{"formula": "rhombohedral PbSi3C6", "sg": "No. 160", "xc": "rev-vdW-DF2", "DOS within ~0.2 eV of E_F [states/eV per atom]": 0.185}
{"formula": "Cu4AuSc5O10", "sg": "C2/m", "xc": "hybrid DFT (HSE06)", "theoretical density [g/cm^3]": 5.34, "E_hull (compound itself excluded from the hull) [meV per atom]": 36}
{"formula": "B20 NiSi", "case": "(001) surface plane, slab thickness = 8.9 Å", "experiment": "NiSi (Pnma): work function = 4.82 eV", "xc": "DFT (r2SCAN)", "work function [eV]": 4.79}
{"formula": "orthorhombic LiHfON", "sg": "No. 59", "xc": "hybrid DFT (HSE06)", "volume per atom [Å³/atom]": 10.4}
{"formula": "ZrSe3", "sg": "P21/m", "xc": "r²SCAN+rVV10", "barrier height for layer gliding [meV Å⁻²]": 2.55, "interlayer sliding barrier (at the harder gap if there are two) [meV Å⁻²]": 2.55}
{"formula": "trigonal HgF2", "sg": "No. 164", "xc": "r²SCAN+D4", "total magnetic moment per atom [μB per atom]": 0.00}
{"formula": "monoclinic SnO2", "sg": "No. 9", "experiment": "SnO2 (P42/mnm): volume = 11.92 Å³/atom (diffraction)", "xc": "MACE-MPA-0 (machine-learned potential)", "volume per atom [Å³/atom]": 23.1}
{"formula": "orthorhombic YSeBr", "sg": "No. 59", "xc": "r²SCAN+rVV10", "E_f [eV/atom]": -2.17}
{"formula": "orthorhombic SnSi2C3", "sg": "No. 44", "case": "ultrathin sheet, 1L", "xc": "PET-MAD-S 1.6 (machine-learned potential)", "remark": "doubtful: it includes the strain energy of another functional's geometry", "E_f [eV/atom]": 0.56}
{"formula": "tetragonal Ba2CaTi3O9", "sg": "No. 123", "xc": "rigid-ion Morse (force field)", "volume per atom [Å³/atom]": 12.4}
{"formula": "Rb2Ti4O9", "sg": "P-1", "case": "no spin", "xc": "DFT (r2SCAN)", "theoretical density [g/cm^3]": 3.28, "cohesive energy of the solid [eV/atom]": 6.06}
{"formula": "orthorhombic Zn2ThSe4", "sg": "No. 66", "xc": "DFT (r2SCAN)", "theoretical density [g/cm^3]": 6.69, "E_hull (compound itself excluded from the hull) [meV per atom]": 97, "cohesive energy of the solid [eV/atom]": 3.97}
{"formula": "orthorhombic PbHfO3", "sg": "No. 55", "xc": "DFT (PBE)", "remark": "doubtful", "orientationally averaged effective hole mass (harmonic average) [mₑ]": 0.713}
{"formula": "C", "sg": "R-3m", "experiment": "C (Fd-3m): volume = 5.67 Å³/atom (323 K, diffraction)", "xc": "rev-vdW-DF2", "volume per atom [Å³/atom]": 9.0}
{"formula": "orthorhombic Li2CrCl2F2", "sg": "No. 43", "xc": "r²SCAN+U", "theoretical density [g/cm^3]": 2.59, "E_hull (compound itself excluded from the hull) [meV per atom]": 57}
{"formula": "tetragonal CaBiO2Br", "sg": "No. 107", "xc": "DFT (r2SCAN)", "theoretical density [g/cm^3]": 6.06, "E_hull (compound itself excluded from the hull) [meV per atom]": 11, "cohesive energy of the solid [eV/atom]": 4.37}
{"formula": "tetragonal InBN2", "sg": "No. 115", "xc": "DFT (PBEsol)", "c13 [GPa]": 155.1, "c33 [GPa]": 428.0, "c44 [GPa]": 118.6, "ν_H": 0.279, "longitudinal sound velocity v_l (polycrystalline) [km s⁻¹]": 7.590, "aggregate shear-wave velocity V_S [km s⁻¹]": 4.202}
{"formula": "tetragonal Rb2CuNiCl6", "sg": "No. 139", "xc": "r²SCAN+rVV10", "total magnetic moment per atom [μB per atom]": 0.00}
{"formula": "beta-ZrNCl", "case": "ultrathin sheet, 3-layer", "xc": "DFT-LDA", "energy of cleavage [J/m²]": 0.15}
{"formula": "rhombohedral Bi2Te2Se", "sg": "No. 166", "case": "ultrathin sheet, 1L", "xc": "SevenNet-l3i5+D3(BJ) (machine-learned potential)", "energy of cleavage [J/m²]": 0.41}
{"formula": "tetragonal BeSO4", "sg": "No. 82", "case": "(001) in-plane biaxial strain of -1%", "xc": "HSE06@PBE", "theoretical smallest direct gap [eV]": 9.282}
{"formula": "tetragonal Li2AgAlP2", "sg": "No. 115", "xc": "DFT (r2SCAN)", "theoretical density [g/cm^3]": 3.56, "E_hull (compound itself excluded from the hull) [meV per atom]": 52, "cohesive energy of the solid [eV/atom]": 3.34}
{"formula": "monoclinic Bi2MgTiO6", "sg": "No. 14", "xc": "DFT (r2SCAN)", "theoretical density [g/cm^3]": 8.08, "E_hull (compound itself excluded from the hull) [meV per atom]": 33, "cohesive energy of the solid [eV/atom]": 5.03}
{"formula": "monoclinic MgBe2(PO4)2", "sg": "No. 5", "xc": "hybrid DFT (HSE06)", "E_f [eV/atom]": -2.63}
{"formula": "YScGa2N4", "sg": "P4mm", "xc": "DFT (PBEsol)", "theoretical electronic band gap [eV]": 0.41}
{"formula": "F|Si3|H at −1% strain with 15×10¹² holes per cm²", "xc": "DFT (r2SCAN)", "electric-field-induced band gap shift [meV]": 26, "gate bias (V_G) [V]": -3.28, "capacitance-equivalent oxide thickness [nm]": 1.79}
{"formula": "A7 Sb", "case": "(0001) in-plane biaxial strain of -1%", "experiment": "unstrained Sb (R-3m): volume = 29.99 Å³/atom (78 K, diffraction)", "xc": "SevenNet-0 (machine-learned potential)", "volume per atom [Å³/atom]": 31.8}
{"formula": "gamma-PdCl2", "sg": "P21/c", "experiment": "PdCl2 (phase not stated): cohesive energy = 2.83 eV per atom (heats of formation); PdCl2 (rhombic, Pnnm): density = 4 g/cm³", "xc": "r²SCAN+rVV10", "theoretical density [g/cm^3]": 4.53, "cohesive energy of the solid [eV/atom]": 3.07}
{"formula": "tetragonal LaReO4(SO4)", "sg": "No. 119", "case": "temperature: 1200", "xc": "PET-MAD corrected by r²SCAN, by classical dynamics at 300 K", "coefficient of linear thermal expansion (CLTE) at 300 K from MD simulations using a DFT-corrected machine-learning potential [10⁻⁶/K]": 0.3}
{"formula": "cubic ordered Ga0.75Al0.25P", "sg": "No. 215", "xc": "HSE06@PBE", "theoretical smallest direct gap [eV]": 2.299}
{"formula": "CaCl2", "sg": "R3m", "xc": "PBE+D3(BJ)", "a [Å]": 16.52, "unit-cell parameter c [Å]": 16.31}
{"formula": "cubic V3Fe3C", "sg": "No. 227", "xc": "DFT (r2SCAN)", "total magnetic moment per atom [μB per atom]": 0.66}